Calculated properties

Compound; Space group; Functional; Remark; Formation energy from the elements [eV per atom]; lab value
TiS2; Pnma; DFT (r2SCAN); -; -1.43; TiS2 (A (low-temperature solid), P-3m1): formation enthalpy -407.1 kJ/mol, or -1.4064 eV/atom (298 K)
Al2SeO6; P42/mnm; hybrid DFT (HSE06); -; -1.95; -
HfNiGe; P-62m; MS-PBEl; doubtful: it includes the strain energy of another functional's geometry; -0.74; -
K2Cu2PdCl6; C2/m; r2SCAN+rVV10; -; -1.26; -
Sc4NiIr3; I4/mmm; hybrid DFT (HSE06); doubtful: it includes the strain energy of another functional's geometry; -1.06; -
ZrGeTe3; Pnma; DFT (r2SCAN); -; -0.64; -
Mg4Mn3RuAl4; Immm; DFT (r2SCAN); doubtful; -0.03; -
YMg2; Pnma; DFT (r2SCAN); -; -0.08; YMg2 (P63/mmc): formation enthalpy -36.01 kJ/mol (calorimetry)
Cs2RbTlCl4; P2/m; r2SCAN+rVV10; -; -2.01; -
BaNiZn3; Pm-3m; DFT (r2SCAN); -; -0.20; -
In4GaAsSb4; Imm2; r2SCAN+D3(BJ); doubtful: it includes the strain energy of another functional's geometry; -0.22; -
In3P2As; Imm2; hybrid DFT (HSE06); doubtful: it includes the strain energy of another functional's geometry; -0.34; -
InPd2Cu; Fm-3m; TPSS; doubtful: it includes the strain energy of another functional's geometry; -0.40; -
La8CoRh2Au; P2/m; DFT (r2SCAN); -; -0.41; -
Rb3Cu2PdF9; P-3m1; DFT (r2SCAN); -; -2.28; -
Hg2GeTe4; I-42m; DFT (r2SCAN); -; -0.13; -
Nb4SiBi2; I4/mcm; DFT (r2SCAN); -; -0.32; -
CaBe2P2; P-3m1; DFT (r2SCAN); -; -0.86; -
Ti4GeC2Sb; P-6m2; DFT (r2SCAN); -; -0.85; -
cubic perovskite KNiF3; -; r2SCAN0; -; -3.03; -
KInAs; C2/m; TM; -; -0.43; -
Pd2CuZn5; I4/mmm; DFT-PBEsol; -; -0.33; -
LiSr4CuO4(CO3)2; I-42m; r2SCAN+rVV10; -; -2.40; -
Pb2Ge3; R3m; LAK; doubtful: it includes the strain energy of another functional's geometry; 0.22; -
Be2HgZnSe4; Cm; hybrid DFT (HSE06); -; -0.67; -
Ni4Zn3Ga2; C2/m; DFT (r2SCAN); -; -0.28; -
AgMg2AlSe4; I-42m; DFT (r2SCAN); -; -1.11; -
Ca5Zn2Bi; I4/mcm; DFT (r2SCAN); -; -0.46; -
TlAlGeSiO6; I41/a; DFT (r2SCAN); -; -2.42; -
Ni6Zn2C; P4/mmm; DFT (r2SCAN); -; -0.11; -
LiAlSiS4; I222; DFT (r2SCAN); -; -1.13; -
IrRu; Pm-3m; hybrid DFT (HSE06); doubtful; 0.47; -